Calculated properties

Q: What does r2SCAN+U give for Na4LiVCl8 (space group Cmmm)?
A: The a-axis electron effective mass is 17 mₑ and the electron effective mass me* along the c direction is 34 mₑ.

Task: estimate the GFN1-xTB (tight binding) result for InGa2BN4 (space group R3m) (remark: doubtful: the cell is unstable against strain in DFT).
Answer: C11 -238.1 GPa, C12 499.0 GPa, C13 81.12 GPa, C33 251.2 GPa and C44 37.42 GPa

Task: estimate the HSE06 result for the (0001) surface of hexagonal Na3P (space group P63/mmc) (ending in Na over NaP, from the bulk band edges).
Answer: valence band maximum below the vacuum level 2.93 eV

Task: estimate the r2SCAN result for Ti5SiSb3 (space group P63/mcm).
Answer: Ti 3d orbital occupancy per atom 3.1, EF-referenced center of mass of the occupied Ti 3d partial DOS -2.00 eV, Si 3p orbital occupancy per atom 3.0, EF-referenced center of mass of the occupied Si 3p partial DOS -3.74 eV, Sb 5s orbital occupancy per atom 1.5 and EF-referenced center of mass of the occupied Sb 5s partial DOS -10.69 eV

Task: estimate the r2SCAN result for Na3TeF (space group Pm-3m) (at 4 GPa).
Answer: lowest zone-center optical phonon frequency (negative if imaginary) 134.5 cm-1, mean high-frequency relative permittivity 3.711, isotropically averaged refractive index n(λ → ∞) 1.927 and birefringence (ne − no) 0.000

Q: What does B3LYP give for GdSi (space group Pnma) (remark: in its own antiferromagnetic order)?
A: The net magnetic moment μ is 0.00 Bohr magnetons per atom.
When it is measured, the saturation moment per atom is 3.65 μB (single crystal, in a saturating field, 4.2 K, pulsed-field magnetization up to 40 T).

Task: estimate the r2SCAN result for WFe2Ni (space group I-4m2).
Answer: m(W) -0.46 Bohr magnetons and m(Ni) -0.20 Bohr magnetons

Task: estimate the PBEsol result for MgCdZnTe3 (space group Cm).
Answer: static dielectric constant ε0 10.2

Task: estimate the r2SCAN+rVV10 result for Pu2TeCl2 (space group R-3m).
Answer: maximum sphere-projected spin moment 5.24 Bohr magnetons

Q: What does r2SCAN+rVV10 with HSE06 band edges give for Ag vacancy in Ag2CdSnSe3S (space group Cm)?
A: The (0/-) acceptor level above the valence band is 0.05 eV and the (0/-) acceptor level below the conduction band is 0.77 eV.

Q: What does r2SCAN+SOC give for Sr2SiSe4 (space group Pnma)?
A: The spin-splitting energy ΔE (VB) is 0.00 meV, the VB spin-splitting coefficient α is 0.00 eV Å, the conduction-electron spin splitting is 0.00 meV and the spin-splitting parameter α of the conduction band is 0.00 eV Å.

Q: What does r2SCAN+rVV10 give for HgInAlS4 (space group I-4)?
A: The bulk elastic modulus is 40 GPa.

Q: What does r2SCAN+rVV10 give for C9H7BN10 (space group P-1)?
A: The average Bader volume of C is 10.4 Å^3, the average Bader volume of H is 6.0 Å^3, the average Bader volume of B is 1.5 Å^3 and the average Bader volume of N is 14.3 Å^3.

Task: estimate the r2SCAN+rVV10 result for ScRhCl6 (space group C2).
Answer: in-plane electron effective mass 5.9 mₑ, density of states effective mass for electrons 9.7 mₑ, CB effective density of states at 300 K 7.6e+20 cm⁻³, CB1–CB2 separation 0.05 eV, mh* 3.6 mₑ and in-plane effective mass of holes 4.8 mₑ

Q: What does r2SCAN+SOC give for WMo2S2Se2Te2 (space group P3m1) (-3% biaxial strain in the (0001) plane, other dimensions held) (remark: doubtful: the gap is so narrow that the bands may be crossed or inverted)?
A: The computed minimum direct energy gap is 0.549 eV.

Task: estimate the HSE06 result for Li on Mg's site in MgGa2SiN4 (space group I-42m) (remark: further charges may be stable).
Answer: (0/-) acceptor level above the valence band 0.82 eV and (0/-) acceptor level below the conduction band 3.37 eV

Task: estimate the HSE06 result for FeV2S4 (space group P1).
Answer: computed minimum vertical gap between the valence and conduction bands 1.30 eV

Q: What does r2SCAN give for rock-salt NdP?
A: The bare plasma frequency ωpl is 1.82 eV, the vF,rms is 6.29 ×10⁵ m/s and the λ × ρ0 is 97.5 ×10⁻¹⁶ Ω m².

Task: estimate the r2SCAN+rVV10 result for Ba6PTe2I3 (space group C2/m).
Answer: Ba 5p orbital occupancy per atom 6.0, EF-referenced center of mass of the occupied Ba 5p partial DOS -14.90 eV, P 3p orbital occupancy per atom 5.0, EF-referenced center of mass of the occupied P 3p partial DOS -2.30 eV, Te 5s orbital occupancy per atom 1.8 and EF-referenced center of mass of the occupied Te 5s partial DOS -11.80 eV

Q: What does r2SCAN+rVV10 give for the (201) surface of Tm(NO3)3 (space group P21/c) (ending in 2 O (out of 5 O) over O (out of TmNO2), NO (out of N2O), N (out of N2O), Tm (out of TmNO2), 2 O (out of 5 O), O, 3 O (out of 5 O), NO2 (out of TmNO2), NO (out of N2O), N (out of N2O), TmNO (out of TmNO2), 3 O (out of 5 O) and O)?
A: The Δz of surface O (positive away from the slab center) is -0.06 Å.

Task: estimate the r2SCAN result for LaCu2InO5 (space group I4/mcm).
Answer: maximum local magnetic moment 0.54 Bohr magnetons, magnetisation μ0M 0.00 T and energy of the lowest non-ferromagnetic order relative to the ferromagnetic state -95 meV per magnetic atom

Q: What does r2SCAN give for La2MgPt4Si3 (space group P-4m2)?
A: The density of states at the Fermi level is 0.40 per eV per atom.

Task: estimate the PBEsol result for TaMoC2 (space group P-6m2).
Answer: D(E) averaged from about 0.2 eV below to about 0.2 eV above EF 0.507 states/eV per atom, average electron speed at the Fermi level 3.678 10⁵ m/s, Voigt–Reuss–Hill shear modulus 191.3 GPa, Young's modulus (Voigt–Reuss–Hill average) 482.9 GPa, C11 563.8 GPa and C12 223.8 GPa

Q: What does HSE06 give for AgCNSe (space group Pnnm)?
A: The computed bandgap is 3.11 eV.

Task: estimate the r2SCAN+rVV10 shifted to the HSE06 gap result for Ba2U(SH)S4 (space group Cmc21).
Answer: computed optical absorption onset relative to Eg 0.40 eV, direct-transition absorption onset at α = 10 × 10⁴ cm⁻¹ 3.41 eV, direct contribution to the absorption coefficient at 589 nm 0.00 per μm and theoretical maximum power conversion efficiency of a 0.5 μm thick solar cell from direct absorption 7.3 %

Q: What does r2SCAN+U give for SrBiMnFeO6 (space group R3)?
A: The Fe 3d orbital occupancy per atom is 5.6, the iron 3d band centre (filled states only, valence band top at zero) is -5.97 eV, the O 2p orbital occupancy per atom is 5.1 and the oxygen 2p band centre (filled states only, valence band top at zero) is -2.63 eV.

Task: estimate the r2SCAN result for CIPS (CuInP2S6).
Answer: net magnetic moment μ 0.00 Bohr magnetons per atom

Task: estimate the HSE06+SOC result for holes in Ca2(SO3)(SO4) (space group P-1) (remark: The holes are so heavy that they may hop rather than move in bands, which the calculation assumes).
Answer: (S²σ/τ)_max at T = 300 K 5.5 ×10¹⁰ W/(m K² s), (S²σ/τ)_max at T = 600 K 6.0 ×10¹⁰ W/(m K² s) and (S²σ/τ)_max at T = 900 K 5.7 ×10¹⁰ W/(m K² s)

Task: estimate the r2SCAN result for Pd2ZrAl (space group R-3m).
Answer: formation energy per atom -0.83 eV atom⁻¹

Q: What does r2SCAN give for RuSbO4 (space group I41md) (300 K)?
A: The lattice contribution to the thermal conductivity parallel to a is 36 W/(m·K), the κL along b is 36 W/(m·K) and the κph ∥ c is 53 W/(m·K).

Task: estimate the HSE06 result for LiNbO3-type MgSnO3 (11-20) (d_slab = 5.3 Å).
Answer: computed bandgap 3.01 eV
As measured, MgSnO3 (phase not stated) has an optical gap of 3.38 eV (film, direct allowed, spray-deposited from 1:1 Mg:Sn solution, annealed at 500 C, Tauc plot).

Q: What does r2SCAN give for NiRh4CuIn2 (space group P4/mmm)?
A: The interband part of Im ε(ω) at a photon energy of 3 eV is 11 and the interband part of Im ε(ω) at a photon energy of 5 eV is 5.9.